Computed values

r²SCAN run on intermetallic Nb6PdGa (Pm-3, No. 200) finished: cell parameter a = 5.169 angstrom
r²SCAN run on intermetallic ScRuGa (P-62m, No. 189) finished: cell parameter a = 7.128 angstrom, cell parameter along the c axis = 3.314 angstrom
r²SCAN run on Cu3Nb2O8 (copper niobium oxide) (P-1, No. 2) (remark: not the ground state) finished: cell parameter a = 5.184 angstrom, lattice parameter b = 5.468 angstrom, cell parameter along the c axis = 6.038 angstrom, calculated density = 5.592 g/cm3, average nearest-neighbor distance ⟨dNN⟩ = 1.902 angstrom, min. internuclear distance = 1.853 angstrom [experiment: a = 5.183, b = 5.486, c = 6.014 Å (triclinic, Cu3NbTaO8 type, 300 K, single crystal X-ray diffraction, on the paper's own axes)]
r²SCAN run on intermetallic Ta4CoCuAl4 (Amm2, No. 38) finished: cell parameter a = 4.020 angstrom, lattice parameter b = 4.020 angstrom, cell parameter along the c axis = 18.91 angstrom, calculated density = 10.37 g/cm3, average nearest-neighbor distance ⟨dNN⟩ = 2.668 angstrom
r²SCAN run on intermetallic Ta3Nb3Pt2 (R32, No. 155) finished: cell parameter a = 7.305 angstrom, cell parameter along the c axis = 8.968 angstrom, calculated density = 14.57 g/cm3, average nearest-neighbor distance ⟨dNN⟩ = 2.653 angstrom, average distance d_avg from Pt to the 12 nearest atoms = 2.890 angstrom
PBE run on W18O49 (P2/m) finished: cell parameter a = 14.177 angstrom, lattice parameter b = 3.813 angstrom, cell parameter along the c axis = 17.864 angstrom, angle β between lattice vectors a and c = 110.63 degrees [experiment: a = 18.334, b = 3.786, c = 14.044 Å (diffraction structure determination, on the paper's own axes)]
r²SCAN run on cubic AlPt3 finished: cell parameter a = 3.889 angstrom, calculated density = 17.28 g/cm3, average nearest-neighbor distance ⟨dNN⟩ = 2.750 angstrom, average distance d_avg from Pt to the 12 nearest atoms = 2.750 angstrom [experiment: a = 3.876 Å (Cu3Au type); AlPt3 (phase not stated): density 17.453 g/cm³ (X-ray)]
r²SCAN run on intermetallic ZrNb3V8 (P3m1, No. 156), vanadium-site Fe (Fe(V)) (site 2 of 4), 1 in every 24 substituted finished: cell parameter a = 5.144 angstrom, cell parameter along the c axis = 8.011 angstrom, avg. dopant–NN distance (6 neighbors) = 2.479 angstrom, volume change per atom = -0.602 %
PBEsol run on alpha-cristobalite SiO2 (P41212) finished: cell parameter a = 5.047 angstrom, cell parameter along the c axis = 7.038 angstrom, calculated density = 2.226 g/cm3, average nearest-neighbor distance ⟨dNN⟩ = 1.620 angstrom [experiment: a = 4.97, c = 6.93 Å (low cristobalite), density 2.3 g/cm³ (low cristobalite, 296 K)]
r2SCAN+rVV10 run on PtNb2Se6 (platinum niobium selenide) (C2/m, No. 12), at 2 GPa finished: cell parameter a = 12.24 angstrom, lattice parameter b = 3.362 angstrom, cell parameter along the c axis = 10.28 angstrom, calculated density = 7.431 g/cm3, average nearest-neighbor distance ⟨dNN⟩ = 2.521 angstrom
r²SCAN run on In2NiGeO6 (R3, No. 146) finished: cell parameter a = 5.246 angstrom, cell parameter along the c axis = 13.76 angstrom
r²SCAN run on W4NbS5Se5, Se-site Bi (Bi(Se)) (site 1 of 5) in a sheet, 1 in every 10 substituted finished: cell parameter a = 3.270 angstrom, lattice parameter b = 28.21 angstrom, thickness between the outermost atoms = 4.019 angstrom, avg. dopant–NN distance (3 neighbors) = 2.933 angstrom, relative variation of the area per atom = -1.432 %
r²SCAN run on intermetallic Sr2Au6In (Fm-3m, No. 225), at 0.5 GPa finished: cell parameter a = 9.493 angstrom, calculated density = 11.43 g/cm3, average nearest-neighbor distance ⟨dNN⟩ = 2.858 angstrom, shortest bond length from Au to its first coordination sphere = 2.711 angstrom, longest Au bond length in the first coordination shell = 2.879 angstrom, ΔV/V = -0.694 %
r²SCAN run on intermetallic TiCoCu (I4mm, No. 107), at 5 GPa finished: cell parameter a = 3.039 angstrom, cell parameter along the c axis = 8.043 angstrom, calculated density = 7.615 g/cm3, average nearest-neighbor distance ⟨dNN⟩ = 2.504 angstrom, shortest bond length from Cu to its first coordination sphere = 2.531 angstrom, longest Cu bond length in the first coordination shell = 2.685 angstrom
HSE06 run on Y2Mo4O15 (yttrium molybdenum oxide) (P2_1/c, No. 14) finished: cell parameter a = 6.928 angstrom, lattice parameter b = 9.573 angstrom, cell parameter along the c axis = 10.636 angstrom, angle β between lattice vectors a and c = 104.84 degrees [experiment: a = 6.811, b = 9.583, c = 10.512 Å (monoclinic, single crystal, 293 K, single-crystal X-ray diffraction, on the paper's own axes)]
r2SCAN+D3(BJ) run on 1T-SiTe2 (P-3m1, No. 164), uniaxial strain ε = +1.2% along [1-100] finished: cell parameter a = 3.807 angstrom, cell parameter along the c axis = 6.722 angstrom, calculated density = 5.630 g/cm3, average nearest-neighbor distance ⟨dNN⟩ = 2.708 angstrom, shortest bond length from Si to its first coordination sphere = 2.708 angstrom, longest Si bond length in the first coordination shell = 2.721 angstrom [experiment: unstrained SiTe2 (phase not stated): density 4.39 g/cm³]
r²SCAN run on intermetallic CaPd4In2Sn (R-3m, No. 166), Sn-site Ge (Ge(Sn)), 25% Ge-doped finished: cell parameter a = 4.695 angstrom, cell parameter along the c axis = 23.06 angstrom, avg. dopant–NN distance (8 neighbors) = 2.665 angstrom, volume change per atom = -0.566 %
r2SCAN+D3(BJ) run on 3R-NbS2 (R3m, No. 160) finished: cell parameter a = 3.333 angstrom, cell parameter along the c axis = 18.19 angstrom, calculated density = 4.471 g/cm3, average nearest-neighbor distance ⟨dNN⟩ = 2.472 angstrom, average distance d_avg from S to the 3 nearest atoms = 2.472 angstrom [experiment: a = 3.335, c = 17.86 Å (rhombohedral layered (3R type), ceramic, powder XRD), density 4.4 g/cm³ (rhombohedral, 298 K)]
r²SCAN run on Nb3Si5C8 (P3m1, No. 156) finished: cell parameter a = 3.183 angstrom, cell parameter along the c axis = 21.60 angstrom, calculated density = 4.516 g/cm3, average nearest-neighbor distance ⟨dNN⟩ = 1.937 angstrom, shortest bond length from Nb to its first coordination sphere = 2.029 angstrom, longest Nb bond length in the first coordination shell = 2.213 angstrom
r²SCAN run on Ni3Co3Ge2Si2 (Cm, No. 8) finished: cell parameter a = 11.70 angstrom, lattice parameter b = 3.796 angstrom, cell parameter along the c axis = 6.595 angstrom, calculated density = 7.602 g/cm3, average nearest-neighbor distance ⟨dNN⟩ = 2.298 angstrom, cell angle beta (conventional cell) = 124.2 degrees
r2SCAN+D4 run on cubic In2O3 finished: cell parameter a = 10.135 angstrom [experiment: a = 10.117 Å (cubic bixbyite, single crystal, flux-grown)]
HSE06 run on MgGa2SnN4 (Fmm2) finished: cell parameter a = 4.638 angstrom, cell parameter along the c axis = 9.313 angstrom, calculated density = 5.611 g/cm3, average nearest-neighbor distance ⟨dNN⟩ = 1.990 angstrom
PBE run on K2Sn2S5 (C2/c) finished: cell parameter a = 11.261 angstrom, lattice parameter b = 8.012 angstrom, cell parameter along the c axis = 11.719 angstrom, angle β between lattice vectors a and c = 108.10 degrees
HSE06 run on Al3B2P3As2 (R3m), -0.75% biaxial strain in the (0001) plane finished: cell parameter a = 3.631 angstrom, cell parameter along the c axis = 45.97 angstrom, calculated density = 3.277 g/cm3, average nearest-neighbor distance ⟨dNN⟩ = 2.175 angstrom, shortest bond length from As to its first coordination sphere = 2.075 angstrom, longest As bond length in the first coordination shell = 2.467 angstrom
r²SCAN run on intermetallic Rh2ZnIn (P4/mmm, No. 123), (110) biaxial strain, ε = -1% finished: cell parameter a = 3.102 angstrom, cell parameter along the c axis = 6.094 angstrom, calculated density = 10.93 g/cm3, average nearest-neighbor distance ⟨dNN⟩ = 2.628 angstrom, shortest bond length from In to its first coordination sphere = 2.711 angstrom, longest In bond length in the first coordination shell = 3.102 angstrom
vdW-DF2 run on Ti2Sm2O5S2 (I4/mmm, No. 139) finished: cell parameter a = 3.885 angstrom, cell parameter along the c axis = 23.908 angstrom [experiment: a = 3.819, c = 22.964 Å (diffraction)]
r2SCAN+D3(BJ) run on NbMo3S4Se4 (P-6m2) finished: cell parameter a = 3.272 angstrom, cell parameter along the c axis = 25.16 angstrom, calculated density = 5.875 g/cm3, average nearest-neighbor distance ⟨dNN⟩ = 2.472 angstrom
r²SCAN run on Zn2BeSeTe2 (Imm2, No. 44) finished: cell parameter a = 4.092 angstrom, lattice parameter b = 12.36 angstrom, cell parameter along the c axis = 5.804 angstrom, calculated density = 5.361 g/cm3, average nearest-neighbor distance ⟨dNN⟩ = 2.420 angstrom, average distance d_avg from Be to the 4 nearest atoms = 2.400 angstrom
r²SCAN run on D022 Al3Ti finished: cell parameter a = 3.824 angstrom, cell parameter along the c axis = 8.551 angstrom, calculated density = 3.422 g/cm3, average nearest-neighbor distance ⟨dNN⟩ = 2.704 angstrom, average distance d_avg from Ti to the 12 nearest atoms = 2.813 angstrom [experiment: a = 3.849 Å (tetragonal), density 3.35 g/cm³]
HSEsol run on CdCl2 (cadmium chloride) (R-3m, No. 166) finished: cell parameter a = 3.825 angstrom, cell parameter along the c axis = 18.950 angstrom [experiment: a = 3.854 Å (CdCl2 type)]
PBEsol run on intermetallic MgHfRh4Zn2 (P4/mmm, No. 123) finished: cell parameter a = 4.320 angstrom, cell parameter along the c axis = 6.130 angstrom
rVV10 run on alpha-MoSi2 (I4/mmm) finished: cell parameter a = 3.233 angstrom, cell parameter along the c axis = 7.913 angstrom [experiment: a = 3.202 Å (C11b)]